Mg2Cu5O7 [Imm2]; DFT (PBEsol); ρ 5.041 g/cm³; average distance from each atom to its closest neighbor 1.935 Å; a 3.325 Å; unit-cell edge length b 22.97 Å; c 4.126 Å; ⟨d_NN⟩ (Cu site, 4-fold coordination) 1.937 Å
vanadium(III) bromide [P-1]; r²SCAN+U+rVV10; hole effective mass at 18° from the normal to the ac plane 1.7 m_0; hole eff. mass (29° from a) 2.5 m_0; hole mass 18° off the c-axis 6.4 m_0
TiGe2O6 [P-31m], on the lattice of ZrGe2O6; PBEsol+DMFT; largest paramagnetic-state d-shell local moment at long times 0.023 Bohr magnetons; instantaneous d-shell moment (maximum over sites) 1.117 Bohr magnetons
Ca5Ga2Sb6 [Pbam], holes in the valence band; r²SCAN with spin–orbit coupling (remark: The undoped crystal's own electrons and holes change the coefficient by 10 μV/K or more up to 10¹⁹ per cm³ at 300 K, up to 10²⁰ at 600 K and up to 10²⁰ at 900 K, and the second set's often at heavier doping and lower temperature too. Those values, of which some even have their sign reversed, hang on the gap, and on giving electrons and holes the same relaxation time. r2SCAN usually makes a gap too narrow. HSE06 gives these bands a gap of 0.30 eV); peak relaxation-time-normalized power factor at 300 K 11 ×10¹⁰ W/(m K² s); peak relaxation-time-normalized power factor at 600 K 17 ×10¹⁰ W/(m K² s); peak relaxation-time-normalized power factor at 900 K 16 ×10¹⁰ W/(m K² s)
B1 barium oxide, strained +3% in shear between [001] and [110]; DFT (r2SCAN) (remark: without LO-TO splitting); highest phonon wavenumber at q = 0 (without LO–TO splitting) 105 cm-1 [lab value: unstrained BaO (Fm-3m): highest zone-centre phonon 146 cm⁻¹ (infrared TO mode)]
Sn2S3 [P21/m], sheet, 2 layers; r²SCAN+rVV10; average distance from each atom to its closest neighbor 2.581 Å; thickness between the outermost atoms 9.836 Å; mean interlayer spacing ⟨d⟩ 6.169 Å
Cs2Zn3S4 [Ibam]; r²SCAN+rVV10; max. phonon frequency 336 cm-1; mean phonon frequency 165 cm-1; Debye temperature θ_D from the average phonon frequency 317 K; max. phononic bandgap width 26 cm-1; zero-point energy 30.7 meV per atom; specific heat c_v at 298 K 0.355 J/g·K
Ag4Au8Ga [Pmm2]; DFT (r2SCAN); electronic DOS at the Fermi energy 0.25 per eV per atom
CdTiBr6 [R-3]; BEEF-vdW; Debye temperature derived from elastic moduli 165.2 K
1L-ZnPS3/1L-arsenene; r²SCAN+rVV10; interlayer binding energy per unit area 12.43 meV/Å^2; interlayer spacing 3.589 Å; interface dipole -0.113 eV
MnTa4C2S4 [P2/m]; DFT (r2SCAN); maximum spin moment within an atomic sphere 4.15 Bohr magnetons
a-Sn23.7Zr9.7O66.7; r²SCAN+rVV10 (remark: a learned potential made the glass); mass density 6.19 g/cm³
NaLi2BiBr6 [R3]; AM05; effective mass of electrons 0.93 m_0
BaSr5O6 [C2/m], holes in the valence band; r²SCAN with spin–orbit coupling; thermoelectric power at 300 K and a carrier density of 1e+18 cm⁻³ 708 μV K⁻¹; thermoelectric power at 300 K and a carrier density of 1e+19 cm⁻³ 510 μV K⁻¹; thermoelectric power at 300 K and a carrier density of 1e+20 cm⁻³ 313 μV K⁻¹; thermoelectric power at 300 K and a carrier density of 1e+21 cm⁻³ 133 μV K⁻¹
YNi4In8 [I4/mmm]; DFT (r2SCAN); second-order elastic constant C11 170 GPa; second-order elastic constant C12 78.4 GPa; second-order elastic constant C13 58.0 GPa; second-order elastic constant C33 160 GPa; second-order elastic constant C44 37.4 GPa; second-order elastic constant C66 44.2 GPa
alpha-quartz GeO2 [P3121], Al on Ge's site next to F on O's site; PBE0 (remark: Al_Ge–F_O(-2) is lower with its parts further apart); E_b (Al_{Ge}^- + F_{O}^- -> (Al_{Ge}–F_{O})^2-, isolated defects minus complex) -0.88 eV
Fr2AgScF6 [Fm-3m]; r²SCAN shifted to the HSE06 gap; direct absorption onset at α = 10 μm⁻¹ 7.80 eV; direct optical absorption coefficient α at λ = 589 nm 0.00 per μm; limiting efficiency of a 0.5-micrometre-thick solar cell based on the direct absorption spectrum 0.0 %
zinc-blende SiGe, nearest-neighbor B_{Si}–F_{i} pair, alloy with ordered site occupancy; DFT (r2SCAN) (remark: B_Si–F_i can rearrange into a lower defect; B_Si(-1) can rearrange into a lower defect; F_i can rearrange into a lower defect); E_b (B_{Si}^- + F_{i}^- -> (B_{Si}–F_{i})^2-, isolated defects minus complex) -0.50 eV
Ca3Ni8Au [R3m]; DFT (r2SCAN); ρ × λ (worst axis) 27.6 ×10⁻¹⁶ Ω m²; transport spin polarisation -25 %
TiCo5 [Cmmm]; PET-OMat-S (machine-learned potential); wavenumber of the lowest-lying optical phonon at the Brillouin zone centre (negative if imaginary) 146.9 cm-1
Ti2MnCu [P4/mmm]; DFT (r2SCAN); shortest Ti–Cu distance 2.65 Å; shortest Ti–Mn distance 2.65 Å
Y2Pt3AuGe4 [P-4m2]; DFT (r2SCAN); electric field gradient V_zz at Y 1.90 ×10²¹ V/m²; electric field gradient asymmetry η at the yttrium nucleus 0.47
InGaAsP [R3m]; derived from AMSET without the carriers' screening of phonons (r²SCAN's bands fitted to HSE06's, with spin-orbit coupling), and from the phonons' Boltzmann equation (r²SCAN+rVV10); dimensionless figure of merit at 600 K, optimized over hole concentration, with the phonon thermal conductivity scaled from 300 K 0.107
LaRuCrSi2 [I-4m2]; PET-OMat-S (machine-learned potential); E_form -0.63 eV per atom